Calculated properties

With r²SCAN+DMFT at 600 K with a fixed double counting, paramagnetic, we obtain for lanthanum iron silicide (LaFeSi₂) (Cmcm) (double counting: fixed, bands: r2scan, kelvin: 600) a DMFT gap in the paramagnetic phase of 0.0 eV, a mass enhancement m*/m from DFT+DMFT of 1.50, a Sommerfeld constant per formula unit calculated within DMFT of 10.7 mJ/(mol K²), a maximum persistent local moment μ_loc (one Cartesian component, paramagnetic DMFT) of 0.52 μ_B and a largest instantaneous local magnetic moment along one axis from DMFT of 1.79 μ_B.

With HSE06, we obtain for Ra3YbNb2O9 (P-3m1) a calculated minimum direct band gap of 0.66 eV.

With PET-OMat-S (machine-learned potential), we obtain for a neutral vacant vanadium site (next to 1 Co and 7 Mn) in vanadium manganese cobalt silicide (V₂Mn₃CoSi₂) (R3m) (32-atom supercell, elemental reference states) a formation enthalpy of 2.90 eV.

With r²SCAN, we obtain for intermetallic Sr₂Cu₃InSn₄ (P4̄m2) a Sn 5s PDOS per atom integrated over occupied states of 1.5, an occupied Sn 5s band center relative to the Fermi level of -7.44 eV, a Sn 5p PDOS per atom integrated over occupied states of 3.3 and an occupied Sn 5p band center relative to the Fermi level of -2.71 eV.

Calculations on the (001) facet of barium cobalt nitride (BaCoN₃) (C2/m) (N-terminated, with N and Ba beneath, from the bulk band edges) with r²SCAN yield a surface ionization potential (IP) of 4.28 eV.

With PET-OMat-S (machine-learned potential), we obtain for MgZrAuPd (F-43m) a bulk elastic modulus of 116 GPa.

Calculations on yttrium cobalt ruthenium silicide (YCoRuSi₂) (I4̄m2) with r²SCAN yield a ρλ along the worst axis of 18.2 ×10⁻¹⁶ Ω m².

With r²SCAN+U, we obtain for Co₂(PO₄)(OH) (Pnnm) a Pugh's ratio B/G of 2.34, a speed of longitudinal sound waves of 6.28 km s⁻¹, a speed of sound (transverse waves) of 3.28 km s⁻¹, a v_m of 3.67 km s⁻¹, a T_Debye of 487 K and a minimum lattice thermal conductivity κ_min of 1.4 W m⁻¹ K⁻¹.

Calculations on barium lead phosphide (Ba₅PbP₂) (I4/mcm) with r²SCAN+rVV10 yield a mean net atomic charge of Ba from Bader analysis of 1.17 e, a mean net atomic charge of Pb from Bader analysis of -2.17 e and a mean net atomic charge of P from Bader analysis of -1.85 e.

Calculations on strontium niobium tungsten oxide (Sr₂NbWO₆) (Fm3̄m) with r²SCAN+U yield a separation of the two highest valence bands in the VBM spin channel of 0.50 eV.

With r²SCAN, we obtain for zirconium copper silicide (ZrCu₆Si₂) (P4/mmm) a spectral width of the hyperbolic regime of 0.00 eV and a mean ε2 over 800–2500 nm (interband only, no Drude term) of 42.

With Boltzmann transport at a constant relaxation time (r²SCAN's bands fitted to HSE06's, with spin-orbit coupling), we obtain for ordered Bi₂Te₁.₅Se₁.₅ (R3m) (temperature: 600, bands: hse06, doping: 20) a Seebeck coefficient at 600 K and a hole concentration of 10²⁰ cm⁻³ in the constant relaxation time approximation of 178 μV/K, a hole conductivity effective mass m*_c (p = 10²⁰ cm⁻³, T = 600 K) of 0.82 m₀, a Fermi surface complexity factor at 600 K for a hole concentration of 10²⁰ cm⁻³ of 1.2, a (S²σ)_max for hole doping (CRTA, τ = 10 fs, T = 600 K) of 12.3 μW/(cm K²), a peak thermoelectric power factor (PF) for holes along the most favourable axis at 600 K with a constant relaxation time of 10 fs of 15.3 μW/(cm K²) and a peak σS² along the most favourable axis relative to σS² along the least favourable axis at equal p-type doping (600 K) of 2.4.

With dielectric-dependent PBE0, we obtain for 4H-SiC with an a-Al₀.₇Mg₀.₃O₁.₃₅ overlayer (remark: a learned potential made the glass) a calculated gate dielectric bandgap of 6.956 eV.

Calculations on Mg2La2Ag3AuIn2 (C2) (on the lattice of Mg2La2Ag3AuAl2) with PBEsol yield a lowest zone-center optical phonon frequency (negative if imaginary) of 34.93 1/cm.

With r²SCAN with HSE06 band edges, we obtain for Bi vacancy in CaBiO3 (P21/c) (site 2a at 0 0 0) (remark: further charges may be stable; The perfect crystal gains by a distortion that a defect or a carrier set off in another calculation, so it is probably unstable at 0 K, and these numbers are for the undistorted form) a (3+/+) charge transition level above the VBM of 0.58 eV, a (3+/+) charge transition level below the CBM of 1.01 eV, a (+/−) charge transition level above the VBM of 0.70 eV and a (+/−) charge transition level below the CBM of 0.88 eV.

Calculations on a W self-interstitial in cation-ordered wurtzite Zn₃WN₄ with r²SCAN with HSE06 band edges yield a ZPL for capture of a valence-band hole (initial charge state +1) of 2.14 eV, a relaxation energy E_rel (hole capture, initial charge +1) of 0.39 eV, a mean phonon energy E_ph for capture of a hole by the +1 charge state of 61 meV, a lower limit of the Huang-Rhys parameter for hole capture at q = +1 of 6.4, a classical activation energy for non-radiative capture of a hole by the defect with charge +1 of 1.99 eV and a luminescence band maximum for radiative capture of a hole by the defect with charge +1 of 1.76 eV.

Calculations on antimony-121 Mössbauer spectra of SmMnSbO (P4/nmm) with r²SCAN yield an isomer shift (IS) at the Sb site relative to InSb of 1.26 mm/s, a quadrupole coupling eQV_zz at the Sb site of 1.53 mm/s, an electric field gradient V_zz at Sb of -3.49 ×10²¹ V/m² and a (V_xx − V_yy)/V_zz at the Sb site of 0.00.

Calculations on silver copper zinc fluoride (AgCuZnF₆) (P3̄1c) with r²SCAN shifted to the HSE06 gap yield a refractive index in the long-wavelength limit of 2.58, a high-frequency dielectric constant of 6.65, a real refractive index (589 nm) of 0.00, a static electronic birefringence of 0.066, a birefringence value (Δn) at λ = 589 nm of 0.000 and a direct optical absorption onset E_onset at 1 μm⁻¹ of 1.22 eV.

With r²SCAN+rVV10 shifted to the HSE06 gap, we obtain for AgBiSBr₂ (Cmcm) a calculated energy difference ΔE (absorption onset minus band gap) of 0.63 eV, a direct optical absorption onset E_onset at 10 μm⁻¹ of 2.76 eV, an α_dir(589 nm) of 1.6 per μm and a η_max of an ideal 0.5 μm thick solar cell (direct transitions only) of 18.3 %.

Calculations on intermetallic FePt₃ (I4/mmm) with PBEsol yield a density of states within about 0.4 eV of the Fermi energy of 1.075 states/eV per atom, a DOS spin polarization near E_F of -15.00 % and a max. atomic spin moment m_s of 3.078 μ_B. Experiment gives FePt3 (Pm-3m) an ordered moment of 3.3 μB (for Fe, neutron diffraction).

Calculations on barium palladium phosphide (BaPd₈P₄) (I4/m) with r²SCAN yield a Ba 5d projected DOS at the Fermi level (states/eV per Ba atom) of 0.31, a Pd 4d projected DOS at the Fermi level (states/eV per Pd atom) of 0.29 and a P 3p projected DOS at the Fermi level (states/eV per P atom) of 0.45.

With HSE06, we obtain for lithium magnesium chloride (Li₂MgCl₄) (Fd3̄m) a calculated minimum direct band gap of 6.88 eV.

With r²SCAN, from the optical spectrum, we obtain for Al₂₀Si₄P₁₅ (Pmma) a plasma frequency of the conduction electrons of 2.43 eV.

Calculations on the rhombohedral PdCoO₂ (011̄5)/cubic MgTe₂ (100) interface with r²SCAN+rVV10 (remark: this method failed a lab check: work of separation) yield a separation work of 1.66 J/m^2.